Na2Sr(SO4)2 (R-3m, #166); HSE06 hybrid DFT; theoretical minimum direct band gap: 7.40 eV
Li3SbS4 (Pmn2_1, #31); r2SCANh; theoretical minimum direct band gap: 3.40 eV; theoretical band gap in the presence of spin-orbit coupling: 3.35 eV; mass density: 2.57 g/cm^3; energy relative to the most stable decomposition products: -36 meV/atom
RbB2F7 (P-1); HSE06 hybrid DFT; theoretical minimum direct band gap: 10.59 eV
RbVF6 (R-3m, #166); HSE06 hybrid DFT; theoretical minimum direct band gap: 4.97 eV
Ca2OCl2 (P-3m1); HSE06 hybrid DFT; theoretical minimum direct band gap: 6.30 eV
Ba2ZnS3 (Pnma, #62); HSE06 hybrid DFT; theoretical minimum direct band gap: 2.94 eV; vs observed: band gap = 3.18 eV (powder, optical absorption spectrum)
SrCuScS3 (Cmcm, #63); HSE06 hybrid DFT; theoretical minimum direct band gap: 2.13 eV
SrZn(CO3)2 (I-42d, #122); HSE06 hybrid DFT; theoretical minimum direct band gap: 6.24 eV
AcZn3N3 (P6_3/mmc, #194); HSE06 hybrid DFT; theoretical minimum direct band gap: 1.52 eV; mass density: 7.88 g/cm^3
Ra2MnReO6 (P-6m2, #187); r2SCAN meta-GGA; theoretical minimum direct band gap: 0.74 eV
La3AgGeS7 (P6_3, #173); HSE06 hybrid DFT; theoretical minimum direct band gap: 2.99 eV; mass density: 4.90 g/cm^3; energy relative to the most stable decomposition products: -36 meV/atom; vs observed: band gap = 2.5 eV (hexagonal), density = 4.966 g/cm³ (hexagonal, calculated from X-ray cell)
alpha-Ga2O3 (R-3c, #167); HSE06 hybrid DFT; theoretical minimum direct band gap: 4.89 eV; mass density: 6.47 g/cm^3; energy relative to the most stable decomposition products: 28 meV/atom; vs observed: smallest direct gap = 5.3 eV (α (corundum)), density = 6.44 g/cm³ (corundum, calculated from unit cell)
CaB2O3F2 (P31m, #157); HSE06 hybrid DFT; theoretical minimum direct band gap: 9.00 eV
Cs2WSe4 (I4_1/a, #88); HSE06 hybrid DFT; theoretical minimum direct band gap: 2.83 eV
Bi5Se2S3I5 (Cm, #8); r2SCAN meta-GGA; theoretical minimum direct band gap: 2.09 eV; vs observed: BiS0.6Se0.4I (alloy, Pnma): smallest direct gap = 1.48 eV (film, doped, UV-vis-NIR diffuse reflectance)
AgI (Cmcm, #63); r2SCAN+rVV10; theoretical minimum direct band gap: 1.77 eV; vs observed: AgI (wurtzite, P63mc): band gap = 2.8 eV (300 K)